Task: estimate the r2SCANh result for MgSO3·5H2O (space group P1).
Answer: energy of formation -1.30 eV/atom

Q: What does r2SCAN meta-GGA give for Ga3Ir4MnY2 (space group P-4m2, #115) (remark: metallic, and in good metals electrons carry most of the heat)?
A: The bulk over shear modulus is 4.52, the longitudinal sound speed is 4.17 km/s, the transverse sound speed is 1.72 km/s, the mean sound speed is 1.95 km/s, the Debye temperature is 222 K and the minimum lattice thermal conductivity is 0.62 W/(m K).

Task: estimate the r2SCAN meta-GGA result for VLi2TeO6 (space group Pnn2, #34).
Answer: volume 10.2 Å³/atom

Q: What does r2SCAN meta-GGA give for lanthanum carbonate fluoride (space group P-62m, #189)?
A: The electrons per atom (filled shells, La 5d) is 1.0, the band centre from the valence band top (filled shells, La 5d) is -4.02 eV, the electrons per atom (filled shells, La 4f) is 0.2, the band centre from the valence band top (filled shells, La 4f) is -2.90 eV, the electrons per atom (filled shells, C 2p) is 1.4 and the band centre from the valence band top (filled shells, C 2p) is -5.89 eV.

Q: What does r2SCAN meta-GGA give for Sc2Ca2Si2O (space group I4/mmm, #139) (at 600 K)?
A: The cubic forces at classical thermal displacements percent of harmonic is 20, the four phonon percent of heat carrying phonons scattering is 12 and the tunnelling percent of conductivity is 6.

Task: estimate the PBEsol+D3(BJ) result for ZnSiAs2 (space group R3m).
Answer: density of states within about 0.2 eV of the Fermi level 0.148 states/eV per atom

Q: What does r2SCAN+U give for GdCu3Fe4O12 (space group Im-3)?
A: The field gradient Vzz (Gd) is 0.00 ×10²¹ V/m², the field gradient Vzz (Cu) is -13.1 ×10²¹ V/m², the field gradient's asymmetry (Cu) is 0.29, the quadrupole coupling size (Cu) is 69.8 MHz, the highest NQR line (Cu) is 35.4 MHz and the field gradient Vzz (Fe) is -0.76 ×10²¹ V/m².

Q: What does r2SCAN shifted to the HSE06 gap give for barium gadolinium tantalum oxide (space group C2/m, #12)?
A: The refractive index at long wavelengths is 2.02, the electronic permittivity is 4.06, the refractive index at 589 nm is 2.05, the birefringence at long wavelengths is 0.011, the birefringence at 589 nm is 0.012 and the Abbe number is 37.

Q: What does r2SCAN with HSE06 band edges give for a silicon interstitial in NaCaSiO4H (space group P2_1, #4) (in the growth that favours it most)?
A: The formation energy with Fermi level at valence band top (charge +4) is -4.06 eV, the formation energy with Fermi level at valence band top (charge +3) is -0.56 eV, the formation energy with Fermi level at valence band top (charge +2) is 1.92 eV, the formation energy with Fermi level at valence band top (charge -1) is 14.33 eV and the formation energy with Fermi level at valence band top (charge -2) is 19.80 eV.

Q: What does r2SCAN+U give for Rb3PuBr7 (space group Cm)?
A: The energy of formation is -1.81 eV/atom.

Task: estimate the r2SCAN + SOC result for ZnS2 (space group Pa-3).
Answer: undoped conductivity over relaxation time (900 K) 0.00029 ×10¹⁸ per Ω m s

Q: What does mBEEF give for GaPt2Hg2 (space group Immm, #71)?
A: The density of states within about 0.2 eV of the Fermi level is 0.343 states/eV per atom.

Task: estimate the r2SCAN meta-GGA result for RhSc2Ge2 (space group P4/mbm, #127).
Answer: colour CIELAB (L*) 73, colour CIELAB (a*) 3, colour CIELAB (b*) -5 and colour CIELAB (C*) 5

Task: estimate the r2SCAN meta-GGA result for CoNbTi4 (space group P4/mmm, #123).
Answer: magnetisation 0.058 T and spin polarisation at Fermi level 5 %

Q: What does r2SCAN meta-GGA give for Au2KRbSeS (space group Amm2, #38) (-1% biaxial strain in the (001) plane) (remark: without LO-TO splitting)?
A: The top optical phonon is 323 cm-1.

Task: estimate the r2SCAN meta-GGA result for tin(IV) oxide (space group Ima2, #46).
Answer: volume 26.2 Å³/atom
In the lab, SnO2 (P42/mnm) shows a volume of 11.91 Å³/atom (diffraction).

Q: What does r2SCAN meta-GGA give for Th6Mn23-type Fe23Zr6?
A: The calculated band gap is 0.00 eV.

Task: estimate the TASK result for NaAgCdS2 (space group P3m1).
Answer: mean electron mass 0.26 m_e

Q: What does r2SCAN+rVV10 give for C12H22Co5O14 (space group P-1)?
A: The bulk modulus is 29 GPa.

Q: What does r2SCAN meta-GGA give for HfSiO4 (space group I41/amd)?
A: The volume is 10.8 Å³/atom.
In the lab, HfSiO4 (I41/amd) shows a volume of 10.73 Å³/atom (diffraction).

Q: What does r2SCAN meta-GGA give for ordered AuIn0.5Al1.5 (space group P-4m2, #115)?
A: The field gradient Vzz (In) is -1.43 ×10²¹ V/m², the field gradient's asymmetry (In) is 0.00, the quadrupole coupling size (In) is 26.6 MHz and the highest NQR line (In) is 4.43 MHz.

Q: What does r2SCAN+U give for HP-vanadyl diphosphate?
A: The energy above hull is 7 meV/atom and the density is 3.43 g/cm³.

Task: estimate the r2SCAN meta-GGA result for HfNb3O6 (space group R-3).
Answer: electron mass (in the ab plane) 5.6 m_e and electron mass (along c) 5.1 m_e

Q: What does PET-OMat-S (machine-learned potential) give for MnLuLi2Se4 (space group P2/m, #10)?
A: The energy of formation is -1.19 eV/atom.